DFT results

TiSi4C5 (space group R3m, rhombohedral) by r²SCANh -> calculated E_g 1.85 eV
VNbCB (space group R3m, rhombohedral) by DFT (PBEsol) -> C13 185.1 GPa, C33 448.1 GPa, C44 209.3 GPa, Drude plasma energy ħω_p averaged over directions 4.253 eV, ħω_p,ab 4.245 eV, ħω_p,c 4.270 eV
strontium osmium mercury hydride SrOsHgH6 (space group F-43m, cubic) by r²SCAN+rVV10 -> calculated smallest valence-to-conduction band separation at the same k-point 2.30 eV
ScTeBr (space group Pmmn, orthorhombic) by HSE06 hybrid DFT -> calculated smallest valence-to-conduction band separation at the same k-point 1.29 eV
nickel gallium silicide Ni4Ga3Si (space group R3, rhombohedral) by r²SCAN, from the optical spectrum -> Drude plasma frequency 4.20 eV
sodium strontium nickel germanide Na3SrNiGe (space group P-3m1, trigonal) by r2SCAN meta-GGA -> spectrally averaged (700–1350 nm) volume-normalised absorption of a small nanosphere in water 7.1 μm² per μm³, spectrally averaged (400–700 nm) volume-normalised absorption of a small nanosphere in water 77.8 μm² per μm³
NbRuRhAl intermetallic (space group P4mm, tetragonal) by PET-OMat-S (machine-learned potential) -> C44 89.92 GPa, Poisson's ratio (Voigt–Reuss–Hill average) 0.343, longitudinal wave velocity of the polycrystalline aggregate 5.781 km/s, aggregate shear-wave velocity V_S 2.829 km/s, Θ_D (elastic) 384.6 K
La2(CN2)F4 (space group R-3m) by r2SCAN meta-GGA -> formation energy per atom -3.01 eV/atom
B2 PdCu (space group Pm-3m), +2.4% biaxial strain in the (001) plane by DFT (PBEsol) -> lowest zone-center optical phonon frequency (negative if imaginary) 207.0 cm^-1, basal-plane resistivity due to electron-phonon scattering at 300 K 5.053 μΩ·cm, c-axis ρ_e-ph at 300 K 4.445 μΩ·cm, electron-phonon coupling strength λ 0.121, 300 K electron mean free path 27.32 nm; vs expt.: unstrained PdCu (Pm-3m): resistivity 5.48 μΩ cm (polycrystal, 295 K, resistometry)
potassium thallium aluminum fluoride KTl2AlF6 (space group Fm-3m, cubic) by r2SCAN meta-GGA -> net magnetization 0.00 Bohr magnetons per atom
CaCl2, sheet, two layers, turned 180°, Cl over Cl by optB88-vdW -> interlayer binding energy E_b of the two sheets 0.151 J/m2
barium lanthanum copper selenide BaLaCuSe3 (space group Cmcm, orthorhombic) by r2SCAN meta-GGA -> mass per unit volume 5.67 g/cc, energy above the lowest-energy combination of other phases -48 meV/atom, cohesive energy E_c 4.78 eV/atom
chalcopyrite CuGaS2 (space group I-42d, tetragonal), temperature: 300 by Boltzmann equation in r²SCAN -> isotropic average of the lattice thermal conductivity at 300 K at the r2SCAN level 11.0 W m-1 K-1, lowest directional κ_L at 300 K (r2SCAN, phonon BTE) 10.55 W m-1 K-1, κ_ph anisotropy ratio (max/min, 300 K, r2SCAN-BTE) 1.14, mean ratio of phonon line width to phonon frequency at 300 K (DFT-BTE, r2SCAN) 2.8 %, Wigner coherence term as a fraction of the total lattice thermal conductivity at 300 K (r2SCAN, Boltzmann transport) 2 %; vs expt.: thermal conductivity 9.3 W/(m K) (295 K)
Mg4S2SeTe (space group P3m1), neutral Mg vacancy (next to 3 S and 1 Se), 32-atom cell, from the pure elements by r2SCAN meta-GGA (remark: doubtful: it includes the strain energy of another functional's geometry) -> formation energy E_f 5.51 eV
thallium calcium chloride TlCaCl3 (space group Pnma, orthorhombic) by r²SCAN+rVV10 -> mass per unit volume 4.10 g/cc, energy above the lowest-energy combination of other phases 8 meV/atom, cohesive energy E_c 3.88 eV/atom; vs expt.: TlCaCl3 (phase not stated): density 3.77 g/cm³
ordered Mg0.5Zn0.5O (space group R-3m, rhombohedral), (0001) in-plane biaxial strain of +4.5% by DFT (PBEsol) -> C33 249.1 GPa, C44 63.16 GPa, energy difference ΔE with respect to the unstrained lattice 37.62 meV/atom, ⟨σ_∥⟩ (tension positive) 13.86 GPa, Poisson's ratio (Voigt–Reuss–Hill average) 0.296, longitudinal wave velocity of the polycrystalline aggregate 6.543 km/s
ordered AlP0.5Sb0.5 (space group R3m, rhombohedral) by DFT (PBEsol) -> Θ_D (elastic) 359.6 K
rock-salt SrS, (001) in-plane biaxial strain of +2.4% by PBE0@PBE -> calculated E_g (direct) 4.753 eV; vs expt.: unstrained SrS (NaCl structure, Fm-3m): smallest direct gap 4.83 eV (2 K, at X)
sodium molybdenum oxide Na2MoO4 (space group Cmcm, orthorhombic), lattice fixed to that of Na2CrO4 by B3LYP -> calculated E_g 6.04 eV; vs expt.: unstrained Na2MoO4 (Fd-3m): optical gap 4.57 eV (absorption edge from [F(R)hv]^2 plot, UV-Vis diffuse reflectance)
Nb3CS2 (space group R-3m, rhombohedral) by r2SCAN meta-GGA -> net magnetization 0.00 Bohr magnetons per atom
lead magnesium fluoride PbMgF6 (space group R-3, rhombohedral) by r²SCAN+rVV10 -> mass per unit volume 5.47 g/cc, energy above the lowest-energy combination of other phases -23 meV/atom, cohesive energy E_c 4.07 eV/atom
rock-salt TaC, (001) in-plane biaxial strain of +1.6% by DFT-LDA -> lowest zone-center optical phonon frequency (negative if imaginary) 512.2 cm^-1
gallium rhodium oxide GaRhO3 (space group P6_3/mmc, hexagonal) by r2SCAN meta-GGA -> average sound velocity v_m 4.32 km/s, maximum sound velocity over all directions 7.70 km/s, minimum acoustic velocity v_min over all propagation directions 3.72 km/s, characteristic acoustic impedance of the polycrystalline material 51.3 MRayl, minimum lattice thermal conductivity at 300 K (Cahill model) 1.37 W m-1 K-1
TlCo2ScSe4 (space group P-3m1) by r²SCAN, by a search for non-collinear orders -> net moment μ_net with unconstrained spin directions 0.00 μB per formula unit
Mg2Ni2In intermetallic (space group P4/mbm, tetragonal) by r2SCAN meta-GGA -> mass per unit volume 5.69 g/cc, cohesive energy E_c 3.15 eV/atom, total DOS at the Fermi energy 0.49 per eV per atom
TiSi3O8 (space group R3m, rhombohedral), ε = -4.5% along [1-100], all other strain components zero by DFT (PBEsol) -> energy difference ΔE with respect to the unstrained lattice -0.575 meV/atom, longitudinal stress in uniaxial tension (+) or compression (−) -2.198 GPa
c-BN, (111) plane strained biaxially by +1%, remaining dimensions unchanged by non-SCC DFTB (tight binding) -> calculated E_g (direct) 8.671 eV; vs expt.: BN (hexagonal (layered), P63/mmc): smallest direct gap 6.42 eV (film, 300 K, photocurrent excitation spectroscopy)
zinc-blende BP, external pressure of 5 GPa by PBE+rVV10L -> cell volume per atom 11.4 Å^3/atom; vs expt.: BP (F-43m) at ambient pressure: volume 11.77 Å³/atom (diffraction)
La2MnGe4 (space group Amm2) by r2SCAN meta-GGA -> formation energy per atom -0.68 eV/atom
Ti2CGe MAX phase (space group P63/mmc), +1% biaxial strain in the (0001) plane by DFT (PBEsol) -> basal-plane resistivity due to electron-phonon scattering at 300 K 15.65 μΩ·cm, c-axis ρ_e-ph at 300 K 21.17 μΩ·cm, electron-phonon coupling strength λ 0.333, 300 K electron mean free path 8.242 nm; vs expt.: unstrained Ti2CGe (211 MAX phase, P63/mmc): resistivity 30 μΩ cm (300 K)
AlBN2 (space group R3m, rhombohedral), (0001) in-plane biaxial strain of -1.6% by DFT (PBEsol) -> lattice parameter a 2.802 Å, length of lattice vector c 14.09 Å, mass per unit volume 3.423 g/cc, average nearest-neighbor distance ⟨d_NN⟩ 1.632 Å, distance from boron to the closest atom in its first coordination shell 1.518 Å, distance from boron to the furthest atom in its first coordination sphere 1.518 Å
CsBrClF (space group P4mm, tetragonal) by r2SCAN meta-GGA -> calculated E_g 2.62 eV